Computed values

hybrid DFT (HSE06) predicts that an oxygen self-interstitial in La<sub>2</sub>YRhO<sub>6</sub> [P2<sub>1</sub>/c] (remark: further charges may be stable) has a (0/-2) transition level above the valence band of 1.56 eV and a (0/-2) transition level below the conduction band of 2.07 eV. r2SCAN+rVV10 predicts that C11H11F3N2O4S [P-1] has a formation energy relative to the convex hull of 292 meV/atom, a cohesive energy (E<sub>coh</sub>) of 4.77 eV per atom and a density ρ of 1.65 g/cm3. DFT (LDA) gives matlockite-type BaClF [P4/nmm] a length of lattice vector a of 4.282 Å and a cell parameter along the c axis of 7.042 Å. Experiment gives it a = 4.394 Å (PbFCl type). DFT (PBEsol) gives Mg<sub>6</sub>Ir<sub>2</sub>Rh [P-3m1] a bulk resistivity at room temperature of 10 micro-ohm cm. hybrid DFT (HSE06) gives a pair made of a gallium substitutional on hafnium and a titanium substitutional on hafnium in ordered Hf<sub>0.5</sub>Zr<sub>0.5</sub>O<sub>2</sub> [Pc] (modeled as an ordered alloy) (remark: the host may rearrange around Ga_Hf–Ti_Hf(+1); the host may rearrange around Ga_Hf(+1)) a pair binding energy for Ga<sub>Hf</sub><sup>+1</sup> + Ti<sub>Hf</sub><sup>0</sup> → (Ga<sub>Hf</sub>-Ti<sub>Hf</sub>)<sup>+1</sup> (positive means attraction) of 0.37 eV. DFT (r2SCAN) gives a (011)-oriented surface of TiSn<sub>3</sub>O<sub>8</sub> [Immm] (2 O termination above TiSn, from the bulk band edges) an E<sub>vac</sub> − E<sub>VBM</sub> of 8.0 eV. r2SCAN + SOC predicts that C<sub>8</sub>H<sub>20</sub>AgBiI<sub>5</sub>N [P-1] has a r2SCAN E<sub>g</sub> w/ SOC of 2.01 eV. hybrid DFT (HSE06) gives C<sub>12</sub>H<sub>10</sub>Cl<sub>2</sub>N<sub>2</sub>O<sub>6</sub> [P-1] a calculated electronic band gap of 3.9 eV. DFT (r2SCAN) predicts that MnPdPt2 [P4/mmm] has a mean Bader charge on manganese atoms of 1.08 e, a mean Bader charge on palladium atoms of -0.11 e and a mean Bader charge on platinum atoms of -0.48 e. DFT (r2SCAN) predicts that LiEuGe<sub>2</sub> [Pnma] has a DOS at the Fermi level of 0.58 per eV per atom. DFT (r2SCAN) gives hexagonal La<sub>2</sub>O<sub>3</sub> a high-frequency edge of the phonon DOS of 558 1/cm, a frequency of the uppermost LO branch as q → 0 of 558 1/cm, a phonon band center of 253 1/cm, a Debye characteristic temperature from the first moment of the phonon spectrum of 485 K, a largest frequency gap in the phonon band structure of 0 1/cm and an E<sub>ZPE</sub> of 47.0 meV/atom. In experiments on La2O3 (P-3m1), the Debye temperature is 433 K. DFT (PBEsol) gives a (010)-oriented surface of RbGaP [C2/m] (7.9 Å thick) an E<sub>surf</sub> of 0.4 J m-2. r2SCAN+U gives RaFeRuO<sub>6</sub> [P312] a closest Fe–O contact distance of 1.86 Å, a closest Ru–O contact distance of 1.94 Å and a closest Ra–O contact distance of 2.73 Å. hybrid DFT (HSE06) gives ordered Sn<sub>0.75</sub>Ge<sub>0.25</sub>Se [Pm] a calculated minimum direct energy gap of 1.438 eV. r2SCAN+rVV10 with HSE06 band edges gives Al vacancy in AgCuAl2Te4 [I-42m] (remark: further charges may be stable) a (-2/-3) triple acceptor level above the valence band of 1.18 eV and a (-2/-3) triple acceptor level below the conduction band of 0.32 eV. r2SCAN+rVV10 predicts that MgAl<sub>2</sub>Te<sub>4</sub> [I-42m] has a m<sub>e</sub>* in the ab plane of 0.41 m_0 and an electron mass parallel to the c-axis of 0.34 m_0. DFT (r2SCAN) gives A-type Tb<sub>2</sub>O<sub>3</sub> a 5d orbital population per Tb atom (occupied states) of 1.2, a centroid of the occupied Tb 5d PDOS (E<sub>VBM</sub> = 0) of -2.35 eV, a 2p orbital population per O atom (occupied states) of 4.9 and a centroid of the occupied O 2p PDOS (E<sub>VBM</sub> = 0) of -1.67 eV. HSE06 + SOC predicts that 3R-Lu<sub>2</sub>CCl<sub>2</sub> has a Seebeck tensor component S<sub>aa</sub> at 900 K without doping of -611 μV K⁻¹. r2SCAN+U predicts that MgCoMnF<sub>6</sub> [P-31c] has a Curie temperature of 41 K, a T<sub>MF</sub> of 57 K, a Weiss constant θ of -52 K, a magnon bandwidth of 10 meV, a spin-wave stiffness constant D of 68 meV Å² and an A<sub>ex</sub> of 0.51 pJ/m. DFT (r2SCAN) gives ZrPtCu<sub>4</sub> [F-43m] a reflectivity at 450 nm of 53 %, a reflectivity at 550 nm of 58 %, a reflectivity at 633 nm of 46 % and a reflectivity at 650 nm of 43 %. HSE06 + SOC gives free holes in MgAl<sub>2</sub>S<sub>4</sub> [R-3m] a thermoelectric power at 900 K and a carrier density of 1e+18 cm⁻³ of 759 μV K⁻¹, a thermoelectric power at 900 K and a carrier density of 1e+19 cm⁻³ of 561 μV K⁻¹, a thermoelectric power at 900 K and a carrier density of 1e+20 cm⁻³ of 363 μV K⁻¹ and a thermoelectric power at 900 K and a carrier density of 1e+21 cm⁻³ of 166 μV K⁻¹. DFT (r2SCAN) predicts that the crystalline NbZn/a-ZrO<sub>2</sub> interface (remark: a learned potential made the glass) has a Φ<sub>m</sub> of the separated electrode of 4.043 eV and a work of adhesion W<sub>ad</sub> for rigid separation of 2.926 J m-2. WC predicts that CrPt3 [P63/mmc] has an electronic density of states near the Fermi level (within about 0.2 eV) of 1.385 states/eV per atom, a spin polarisation near the Fermi level of 60.59 % and a largest local spin magnetic moment μ<sub>spin</sub> of 2.268 μB. Experimentally, CrPt3 (Pm-3m) has an ordered moment of 2.88 μB (for Cr, polarized neutron diffraction). PET-OMAD-S (machine-learned potential) predicts that Zr<sub>2</sub>In [I4/mmm] (remark: without LO-TO splitting) has a highest Γ-point phonon frequency of 158 1/cm.